formula, source, volume of the conventional unit cell [Å³]
"NdTl (Pm-3m, Z = 1, diffraction)", experimental, 56.98
"W3P (tetragonal, I-4, Z = 8)", experimental, 466.5
"Yb8Ge3Sb5 (I4/mmm, Z = 4, 293 K, diffraction)", experimental, 1724
"LaRu4Sb12 (filled skutterudite, Im-3, 34 atoms per cell, high-pressure synthesis)", experimental, 798.7
"CsMnF3 (3C perovskite, Pm-3m, 5 atoms per cell, X-ray diffraction)", experimental, 81.07
"Sc2Cl2N (Ta2S2C type, P-3m1, 5 atoms per cell, X-ray diffraction)", experimental, 85.58
"C14H16CoN6O4S2 (P-1, Z = 1, 100 K, diffraction)", experimental, 461.1
"SiO2 (C2/c, 48 atoms per cell, diffraction)", experimental, 610.1
"InBi (tetragonal, P4/nmm, 4 atoms per cell)", experimental, 120.3
"LiCl (Fm-3m, Z = 4, X-ray diffraction)", experimental, 136
"CaNb2O6 (Pbcn, Z = 4, powder, X-ray diffraction)", experimental, 449.9
"AsH8C2NO3 (P21, Z = 4, 100 K, diffraction)", experimental, 547.4
"Ba3CeRu2O9 (P63/mmc, 30 atoms per cell, diffraction)", experimental, 440
"Cu3Sn (alloy, orthorhombic long-period superlattice, Cmcm, Z = 20, 300 K, neutron powder diffraction)", experimental, 1142
"Ba4Ru3O10 (Cmce, Z = 4, 300 K, neutron powder diffraction)", experimental, 1005
"BN (P63mc, 4 atoms per cell, X-ray diffraction)", experimental, 23.77
"Ti2AlC (P63/mmc, 8 atoms per cell, powder XRD)", experimental, 110.6
"V8C7 (ordered cubic vacancy superstructure, P4332, Z = 4, X-ray diffraction)", experimental, 578.8
"Ba2InAlO5 (P63/mmc, Z = 4)", experimental, 568
"TiNiSb (F-43m, 12 atoms per cell, diffraction)", experimental, 202.5
"SrCoO3 (cubic perovskite, Pm-3m, 5 atoms per cell, polycrystal, electrochemical synthesis)", experimental, 56.4
"CsNiCl3 (P63/mmc, 10 atoms per cell, smaller two-molecule cell, electron diffraction)", experimental, 264.7
"GdCl3 (hexagonal, P63/m, 8 atoms per cell)", experimental, 192.7
"BaSbAu (P63/mmc, Z = 2, 293 K, diffraction)", experimental, 181.6
"Cs3Bi2 (C2/c, Z = 4, 293 K, diffraction)", experimental, 1018
"Mg2Sn (Fm-3m, 12 atoms per cell, diffraction)", experimental, 308.8
"AgAlS2 (I-42d, 16 atoms per cell)", experimental, 332.8
"Rb2NaYF6 (Fm-3m, Z = 4, diffraction)", experimental, 703.8
"MnH6C4O6 (P212121, 68 atoms per cell, 173 K, diffraction)", experimental, 649
"Rb2PdI6 (Fm-3m, 36 atoms per cell, diffraction)", experimental, 1399
"Mo6Te6I2 (R-3, hexagonal axes, Z = 3)", experimental, 1063
"H8PtC6N4Cl4 (C2/c, 92 atoms per cell, 120 K, diffraction)", experimental, 1186